Calculated properties

r²SCAN predicts that Sr3Au2In7 [R-3m] has a states at the Fermi level per eV per atom of its element (Sr 4d) of 0.45, a states at the Fermi level per eV per atom of its element (Au 5d) of 0.071, a states at the Fermi level per eV per atom of its element (In 5s) of 0.067 and a states at the Fermi level per eV per atom of its element (In 5p) of 0.37. r²SCAN gives ZrTi5Zn4 [P4/mmm] a permittivity at 633 nm (ε1) of -1.7 and a permittivity at 633 nm (ε2) of 23. HSE gives wolframite-type MgWO4 [P2/c] (uniaxial strain ∥ [010]: -0.5%) a volume of 11 Å³ per atom. Experimentally, unstrained MgWO4 (P2/c) has a volume of 11.00 Å³/atom (diffraction). r2SCAN with HSE06 band edges predicts that O on F's site in CaF2 [Pnma] (site 4c at 0.48 0.25 0.84) has a unpaired electrons (charge +2) of 1, a unpaired electrons (charge +1) of 0.00, a unpaired electrons (charge 0) of 1 and a unpaired electrons (charge -1) of 0.00. r2SCAN+rVV10 predicts that F-43m ZnS(111)A/P-3m1 AgScSe2(0001), lattice match 2 has a work of separation of 1.12 J/m², a shortest distance across of 2.40 Å and an interface dipole of 0.691 eV. r²SCAN predicts that CuScF5 [C2/c] has a rms displacement at 298 K (F, a) of 0.125 Å, a rms displacement at 298 K (F, b) of 0.123 Å and a rms displacement at 298 K (F, c) of 0.119 Å. r2SCAN+rVV10 gives BiNi2Te2 [P6_3/mmc] a states at Fermi level with spin-orbit coupling of 0.51 per eV per atom. r2SCAN+rVV10 predicts that KTlAsSe3 [Pmmn] has an interband ε2 (3 eV) of 3.2 and an interband ε2 (5 eV) of 7.2. r2SCAN+rVV10 with HSE06 band edges gives a Te monovacancy (V_Te) in Ga2TeS4 [I4/m] (remark: further charges may be stable) a transition level above valence band (0/-2) of 0.39 eV and a transition level below conduction band (0/-2) of 2.19 eV. r²SCAN gives Ti4TaPd3 [Pmmm] a mean Bader basin volume (Ti) of 10.9 Å³, a mean Bader basin volume (Ta) of 22.0 Å³ and a mean Bader basin volume (Pd) of 20.8 Å³. GGA-PBEsol predicts that IrGe2 [P6/mmm] has a density of states within about 0.2 eV of the Fermi level of 0.826 states/eV per atom and an energy relative to the Fm-3m structure of 759.9 meV/atom. r²SCAN gives CaCuO2 [Cmcm] a rms displacement along one axis at 0 K (Ca) of 0.047 Å, a rms displacement along one axis at 0 K (Cu) of 0.040 Å and a rms displacement along one axis at 0 K (O) of 0.059 Å.